Calculated properties

At the GW (G0W0 from r2SCAN) level, triclinic MgGe₂O₅ (space group #2) shows a computed E_gap of 5.57 eV.

According to HSE06, monoclinic C₈H₂₃Cl₂N₃V (space group #9) has a computed E_gap of 4.25 eV.

According to HSE06, Na₃Sc₂V₃O₁₂ garnet has a computed E_gap of 4.80 eV.

At the r2SCAN+U level, spinel CdCr2O4 (space group Fd-3m) shows a computed E_gap of 2.52 eV.

According to r2SCAN+rVV10, tetragonal MgAl₂S₄ (space group #115) (treated as non-magnetic) has a computed E_gap of 2.10 eV. In the lab, MgAl2S4 (Pnma) shows an optical gap of 4.33 eV (at 13 K, by optical absorption, on a single crystal).

At the HISS level, the (100) surface of ZrAu2 (space group I4/mmm) (7.1 Å film) shows a computed E_gap of 0.00 eV.

At the r²SCAN level, tetragonal CuNiO₂ (space group #98) (biaxial ε∥ = +3%, (100) plane) shows a computed E_gap of 0.00 eV. In experiments on CuNiO2 (phase not stated), the band gap is 2.4 eV (sol-gel film, grain size 115 nm).

According to LDA, tetragonal RuPt₈ (space group #139) has a computed E_gap of 0.00 eV.

According to HSE06, monoclinic La₂Be₂O₅ (space group #15) has a computed E_gap of 5.67 eV.

At the GW (G0W0 from r2SCAN) level, monoclinic NaBaBO₃ (space group #12) shows a computed E_gap of 6.68 eV.

At the r²SCAN level, SrCeV2O8 (space group I-4m2) shows a computed E_gap of 1.82 eV.

According to r²SCAN, tetragonal CaAg₂Se₂ (space group #139) has a computed E_gap of 0.66 eV.